Computed values

When tetragonal intermetallic Ti₂MoAl [P4/mmm] is calculated with r2SCAN, the minimum optical phonon frequency ω_min at the Γ point (imaginary modes negative) is 175.4 1/cm, the orientation-averaged linear thermal expansion coefficient αL(300 K) is 7.221 ppm/K, the heat-capacity-weighted average of the mode Grüneisen parameters at 300 K is 1.316, the heat capacity at 300 K under constant pressure is 92.68 J/(mol K) and the S at 298.15 K is 104.72 J/(mol K). We ran r2SCAN on Co₀.₄₅Fe₀.₂₈B₀.₂₂Sc₀.₀₅ metallic glass (remark: a learned potential made the glass) and found that its S_vib at T = 300 K is 2.97 k_B per atom and its zero-point energy per atom is 49.7 meV per atom. When ZnTi2O4 [Fd-3m] (+2% biaxial strain in the (111) plane) is calculated with PBEsol+DMFT, the Sommerfeld coefficient is 27.342 mJ/(mol K²). When trigonal titanium cobalt platinum silicide Ti₂CoPt₂Si₄ [P-3m1] is calculated with PBEsol+DMFT, the Sommerfeld coefficient is 19.566 mJ/(mol K²). We ran r2SCAN on stannite Cu₂ZnSnS₄ and found that its 300 K volume is 20.03 A^3/atom, its density at 300 K is 4.55 g/cm^3, its static-lattice bulk modulus is 77 GPa, its bulk modulus (0 K) is 76 GPa, its bulk modulus (300 K) is 74 GPa and its heat capacity Cp at 300 K is 184.0 J/(mol K). As measured, it has a density of 4.54 g/cm³ (kesterite, powder, measured density, not X-ray, direct density measurement). As measured, Cu2ZnSnS4 (I-4) has a heat capacity of 190 J/(mol K) (polycrystal, 295 K, relaxation calorimetry). As measured, Cu2ZnSnS4 (ordered kesterite, I-4) has a bulk modulus of 74 GPa (300 K, high-pressure powder XRD). As measured, Cu2ZnSnS4 (I-4) has a volume of 20.02 Å³/atom (293 K, diffraction). We ran PBEsol+DMFT on NiCuTe [F-43m] (at 15 GPa) and found that its Sommerfeld coefficient is 3.462 mJ/(mol K²). We ran r2SCAN on monoclinic LiSrBO₃ [P2₁/c] and found that its Cv(50 K) is 15.0 J/(mol K), its Cv(100 K) is 43.8 J/(mol K), its Cv(200 K) is 80.4 J/(mol K), its Cv(298 K) is 101.4 J/(mol K), its Cv(600 K) is 130.2 J/(mol K) and its Cv(1000 K) is 141.6 J/(mol K). When a-Te₀.₄₁Se₀.₂₈Ge₀.₂₅Si₀.₀₆ is calculated with r²SCAN+rVV10 (remark: a learned potential made the glass), the S_vib at T = 300 K is 5.18 k_B per atom and the zero-point energy per atom is 25.5 meV per atom. When hexagonal titanium nickel germanide TiNi₆Ge₆ [P6/mmm] is calculated with PBEsol+DMFT, the Sommerfeld coefficient is 31.28 mJ/(mol K²). We ran PBEsol+DMFT on MoIr2Co [Ama2] (+2% uniaxial strain along [100]) and found that its Sommerfeld coefficient is 11.912 mJ/(mol K²). We ran PBEsol+DMFT on tetragonal barium titanium hafnium oxide BaTi₂HfO₆ [P4/mmm] and found that its Sommerfeld coefficient is 16.18 mJ/(mol K²). When monoclinic barium gold phosphide Ba₂AuP₂ [C2/m] is calculated with r²SCAN+rVV10, the energy above hull (E_hull) is 51 meV per atom, the cohesive energy Ec is 4.14 eV atom⁻¹, the density of states at the Fermi level is 0.03 per eV per atom, the band value of the electronic specific heat coefficient is 0.40 mJ/(mol K²), the crystal density is 6.49 g/cm^3 and the ΔEf with SOC is -1.076 eV atom⁻¹. When ScRuGe [P-62m] (element: Ge) is calculated with r²SCAN, harmonic, the ω_upper/ω_lower of the lowest phonon gap (r2SCAN, 1 if none) is 1, the r2SCAN zero-point vibrational energy is 36.8 meV per atom, the lattice vibrational entropy (r2SCAN, T = 298 K) is 86.7 J/(mol K), the average vibrational frequency of Ge (r2SCAN) is 198 1/cm, the r²SCAN average force constant of germanium is 194 N/m and the square root of the one-axis MSD of germanium atoms at 0 K calculated with the r²SCAN functional is 0.0377 Å. We ran r2SCAN on cubic ruthenium hydride RuH [Fm-3m] and found that its energy above hull (E_hull) is 145 meV per atom, its cohesive energy Ec is 4.17 eV atom⁻¹, its density of states at the Fermi level is 0.54 per eV per atom, its band value of the electronic specific heat coefficient is 2.56 mJ/(mol K²) and its crystal density is 10.84 g/cm^3. When tetragonal intermetallic Ti₃Mn₂Ru [P4/mmm] is calculated with r2SCAN, the energy above hull (E_hull) is 0.0 meV per atom, the cohesive energy Ec is 4.84 eV atom⁻¹, the density of states at the Fermi level is 0.62 per eV per atom, the band value of the electronic specific heat coefficient is 8.70 mJ/(mol K²) and the crystal density is 6.99 g/cm^3. We ran r2SCAN on tetragonal intermetallic ScTiRh₆ [P4/mmm] and found that its energy above hull (E_hull) is 1 meV per atom, its cohesive energy Ec is 5.83 eV atom⁻¹, its density of states at the Fermi level is 0.91 per eV per atom, its band value of the electronic specific heat coefficient is 17.12 mJ/(mol K²) and its crystal density is 10.26 g/cm^3. We ran PBEsol+DMFT on rhombohedral intermetallic AgNiPd₃Sn [R3m] and found that its Sommerfeld coefficient is 22.626 mJ/(mol K²). We ran PBEsol+DMFT on tetragonal intermetallic NbAuAl [I4mm] and found that its Sommerfeld coefficient is 5.382 mJ/(mol K²). We ran PBEsol+DMFT on rhombohedral titanium telluride Ti₂Te₃ [R-3] and found that its Sommerfeld coefficient is 13.440 mJ/(mol K²). We ran r2SCAN on Y2Co3Ru [P63/mmc] and found that its energy above hull (E_hull) is 47 meV per atom, its cohesive energy Ec is 4.94 eV atom⁻¹, its density of states at the Fermi level is 0.60 per eV per atom, its band value of the electronic specific heat coefficient is 8.52 mJ/(mol K²) and its crystal density is 7.85 g/cm^3. When MnP-type NiSi is calculated with r²SCAN with the coupling to phonons, the r2SCAN electronic specific heat coefficient γ, including any spin-orbit correction is 1.42 mJ/(mol K²). Experiment gives NiSi (Pnma) a Sommerfeld coefficient of 1.73 mJ/(mol K²). When orthorhombic manganese nitride Mn₃N [Amm2] is calculated with r2SCAN, the energy above hull (E_hull) is 57 meV per atom, the cohesive energy Ec is 3.94 eV atom⁻¹, the density of states at the Fermi level is 0.34 per eV per atom, the band value of the electronic specific heat coefficient is 3.24 mJ/(mol K²) and the crystal density is 6.18 g/cm^3. When hexagonal intermetallic NiCu₃ [P6₃/mmc] is calculated with r2SCAN, the energy above hull (E_hull) is 40 meV per atom, the cohesive energy Ec is 4.04 eV atom⁻¹, the density of states at the Fermi level is 0.47 per eV per atom, the band value of the electronic specific heat coefficient is 4.44 mJ/(mol K²) and the crystal density is 9.28 g/cm^3. When orthorhombic intermetallic YZn₃Co₂ [Cmmm] is calculated with PBEsol+DMFT, the Sommerfeld coefficient is 38.592 mJ/(mol K²).